| formula | space group | case | expt. | functional | remark | result |
|---|---|---|---|---|---|---|
| Br on the Si face of 3C-SiC(111) | - | - | - | LDA | - | surface grafting energy -0.00783 eV per site |
| Lu3ThP4 | Pm-3m | (100) surface | - | DFT-r2SCAN | - | ΔE_ads of undissociated H₂ at the r²SCAN level -0.12 eV |
| YZnSbTe | No. 160 | - | - | DFT-HSE06 | - | calculated Eg 0.3 eV |
| Zn₂SeTe(112̄0) | No. 156 | 6.3 Å thick film | bulk ZnSe0.5Te0.5 (alloy, F-43m): band gap 2.12 eV | HSE06@PBE | - | calculated minimum direct band gap 2.943 eV |
| BiHgS₂Cl | No. 12 | - | - | DFT (LDA) | - | crystal density 6.78 g/cm3 |
| K₂CuMnCl₆ | No. 128 | - | - | r2SCAN+U+rVV10 | - | volume per atom 23 Å3/atom |
| TbMnWO₆ | No. 33 | - | - | r2SCAN+U | 4f moments left out | largest atomic magnetic moment 3.32 μB; magnetic polarization J 0.44 T; energy change from FM to the most stable non-FM ordering 3 meV per magnetic atom |
| CaAs | Fm-3m | - | - | DFT-r2SCAN | - | crystal density 3.53 g/cm3; atomisation energy per atom 3.39 eV per atom; total DOS at the Fermi energy 1.449 per eV per atom |
| 2H-BaMnO3 | P63/mmc | - | ordered moment 1.31 μB (for Mn, 1.7 K, neutron powder diffraction) | DFT-HSE06 | not the ground state | highest spin moment of any atom 2.940 μB |
| Ba3Pd2O7 | I4/mmm | - | - | DFT-r2SCAN | - | volume per atom 15 Å3/atom |
| ZrRuP | Pnma | O substituting for P, 25% O | - | DFT-r2SCAN | - | average DOS within approximately ±0.4 eV of the Fermi level 0.574 states/eV per atom |
| Zn₂HgTe₃ | No. 44 | - | - | Stillinger-Weber (force field) | - | lowest q = 0 optical phonon frequency ν_opt (minus sign if imaginary) 54.13 cm-1 |
| thallium indium selenide (TlInSe₂) | No. 36 | - | - | rev-vdW-DF2 | - | magnetic moment per atom 0.0 Bohr magnetons per atom |
| Lu₂OsIr₃B₄ | No. 5 | - | - | DFT-r2SCAN | - | modulus of elasticity in shear 36 GPa; elastic modulus (E) 102 GPa |
| SrPd2Cd2 | I4/mmm | - | - | DFT-r2SCAN | - | solar absorptance of a flat surface 33 %; plasmonic figure of merit −ε′/ε″ at 633 nm 0.80; reflectance R at λ = 633 nm 65 %; visible light transmittance of a film 10 nm thick 38 % |
| NaBF4 | P6222 | - | - | r2SCAN+rVV10 | without LO-TO splitting | maximum zone-center phonon frequency (no LO-TO splitting) 1112 cm-1 |
| NiCo₃FeSe₅ | No. 5 | - | - | DFT-r2SCAN | the magnetic order is undecided | largest atomic magnetic moment 3.37 μB; magnetic polarization J 0.00 T; abs((N_↑ − N_↓)/(N_↑ + N_↓)) at EF 0.0 %; energy change from FM to the most stable non-FM ordering -98.6 meV per magnetic atom |
| InGaAlN₃ | No. 156 | (0001) plane strained biaxially by -2.4%, remaining dimensions unchanged | - | DFT-PBE | - | energy difference ΔE with respect to the unstrained lattice 19.97 meV atom⁻¹; average in-plane normal stress (+ tensile, − compressive) -10.36 GPa |
| BeAlReO6 | P21 | - | - | r2SCAN+rVV10 | - | compression modulus 37 GPa |
| CeNi₄Cd | No. 216 | -1.5% [001] uniaxial strain | - | PET-OMat-S (machine-learned potential) | - | lowest q = 0 optical phonon frequency ν_opt (minus sign if imaginary) 105.1 cm-1 |
| ScGaN2 | P3m1 | at 5 GPa | - | PET-OMat-S (machine-learned potential) | - | isotropic average of the lattice thermal conductivity tensor at 300 K 44.81 W m-1 K-1; κL (⊥ c, 300 K) 48.87 W m-1 K-1; c-axis phonon thermal conductivity κph at T = 300 K 36.69 W m-1 K-1; isotropic average of the lattice thermal conductivity tensor at 300 K in the absence of isotopic disorder 46.21 W m-1 K-1 |
| Ti₃OsIr₂Ga₃ | No. 189 | - | - | DFT-r2SCAN | - | crystal density 11.39 g/cm3; atomisation energy per atom 5.73 eV per atom; total DOS at the Fermi energy 0.668 per eV per atom |
| CuAlI₄ | No. 12 | sheet, 1L | - | PET-OMAD-S+D3(BJ) (machine-learned potential) | - | energy of cleavage 0.5 J m-2 |
| Sr₃PbTe₄ | No. 221 | - | - | DFT-PBEsol | - | volume per atom 36 Å3/atom |